Calculated properties

Formula; Symmetry; Case; Functional; Remark; Result; observed
NdB4; P4/mbm; -; r²SCAN; -; atomic volume 10.8 Å3/atom; volume = 10.56 Å³/atom (diffraction)
Br2 I2 Pb1 Tl2; I4/mmm; -; r²SCAN+rVV10; -; atomic volume 41.5 Å3/atom; -
Al1 Ni2 Ti2; P42/mnm; -; r²SCAN; -; "400–700 nm absorption cross section per volume of a sphere in water in the small-particle limit 13 μm²/μm³; 700–1350 nm absorption cross section per volume of a sphere in water in the small-particle limit 3.9 μm²/μm³"; -
YZnSbO; P4/nmm; at 300 K; r²SCAN; -; "intragranular κ_lat along the a axis (grain size 100 nm) 2.7 W/m-K; intragranular κ_lat along the b axis (grain size 100 nm) 2.7 W/m-K; grain-interior phonon thermal conductivity parallel to c at 100 nm grain size 0.92 W/m-K"; -
Co5 Ta1 Ti4; P4/mmm; -; r²SCAN + spin-orbit coupling; -; "magnetocrystalline anisotropy constant -1.00 MJ/m³; spin-only magnetisation 0.47 T"; -
Pb2 Pd3 Sb1; P63/mmc; (11-20) slab; GGA-PBEsol; -; vacuum work function 4.47 eV; -
As1 Bi1 Ca3; Pmmn; at 300 K; r²SCAN+rVV10; -; "50% thermal conductivity accumulation frequency 51 cm-1; 90% thermal conductivity accumulation frequency 172 cm-1"; -
a-Se-Si-Ge (23 at.% Si and 14 at.% Ge, balance Se); -; -; r²SCAN+rVV10; "a learned potential made the glass; this method failed its lab check; its conductivities tend to be low"; harmonic (Allen-Feldman) thermal conductivity at 600 K 0.161 W/m-K; -
rhombohedral Al4C3; R-3m; at 600 K; r²SCAN; -; "lattice heat conductivity 13 W/m-K; lattice thermal conductivity κ_l in the absence of isotopic disorder 13 W/m-K; phonon thermal conductivity for a grain size of 100 nm 9.6 W/m-K; thermal diffusivity due to phonons 4.0 mm²/s; heat capacity at constant volume (C_v) 3.20 MJ/(m³ K); heat-capacity-weighted anharmonic phonon linewidth as a percentage of frequency 2.6"; -
Fe5 Rh1; C2/m; (100) slab, 12.9 Å film; r²SCAN+rVV10; -; "DOS near E_F (about ±0.2 eV) 0.533 states/eV per atom; spin polarisation in the vicinity of the Fermi level -50.90 %; max. atomic spin moment m_s 3.284 Bohr magnetons"; -
Rh5 Sc1 Zr2; Pbam; -; r²SCAN; -; "real part of the dielectric function at 633 nm 4.2; imaginary dielectric function ε_2(633 nm) 26"; -
Sn3 Sr2 Zn1; P63/mmc; -; PBEsol + spin-orbit coupling; -; bulk resistivity at room temperature 86.0 μΩ-cm; -
RbPbSbBr6; P312; -; r²SCAN+rVV10; -; "distance to the convex hull 54 meV per atom; E_coh 2.80 eV/atom; volumetric mass density 4.25 g/cm^3; spin-orbit-corrected formation energy per atom -1.028 eV/atom"; -
Pd5 Ti3; P4/mmm; +2.4% uniaxial strain along [100]; HSE; -; "DOS near E_F (about ±0.2 eV) 0.468 states/eV per atom; strain energy 1.189 meV per atom; tension-positive uniaxial stress 1.052 GPa"; -
Ir1 Mo1 Ti2; Fm-3m; -; r²SCAN; -; E_f -0.68 eV/atom; -
Sr2PO3N; Pnma; -; r²SCAN shifted to the HSE06 gap; -; "refractive index in the long-wavelength limit 1.81; high-frequency dielectric constant 3.29; refractive index n (λ = 589 nm) 1.84; double refraction at long wavelengths 0.031; birefringence value (Δn) at λ = 589 nm 0.033; Abbe number (ν_d) 49"; -
CsBiMo2O8; Pccm; -; r²SCAN; -; E_f -2.06 eV/atom; -
Al4 Fe1 Rh3; P4/mmm; -; r²SCAN; -; "stiffness matrix element C11 352 GPa; stiffness matrix element C12 109 GPa; stiffness matrix element C13 124 GPa; stiffness matrix element C33 294 GPa; stiffness matrix element C44 110 GPa; stiffness matrix element C66 126 GPa"; -
In2 Rh1 Zr1; I4/mmm; -; r²SCAN; metallic, and in good metals electrons carry most of the heat; "bulk-to-shear modulus ratio 2.25; longitudinal acoustic velocity 4.46 km s⁻¹; shear-wave speed c_s 2.36 km s⁻¹; average elastic wave velocity v_m 2.64 km s⁻¹; Debye temperature 291 K; κ_ph,min 0.70 W/m-K"; -
stannite Cu2CdGeSe4; I-42m; Tm on Cd's site, in the growth that favours it most; r²SCAN with HSE06 band edges; -; "defect formation energy of the +1 charge state for E_F at the valence band edge 0.78 eV; defect formation energy of the 0 charge state for E_F at the valence band edge 1.62 eV"; -
chalcopyrite ZnSnAs2; I-42d; -1.5% biaxial strain in the (001) plane; HSEsol; -; computed electronic band gap 0.61 eV; unstrained ZnSnAs2 (I-42d): band gap = 0.7 eV (polycrystal, thermal gap from Arrhenius slope of high-temperature conductivity)
La2 Mg1 O4; Cmce; -; SCAN; -; atomic volume 13.6 Å3/atom; -
Cu1 F6 Na1 Sr1; P312; -; r²SCAN; -; m_n* parallel to the (001) plane 40 m_0; -
Fe1 La2 Pt1 Si4; Amm2; -; r²SCAN; -; volumetric mass density 6.97 g/cm^3; -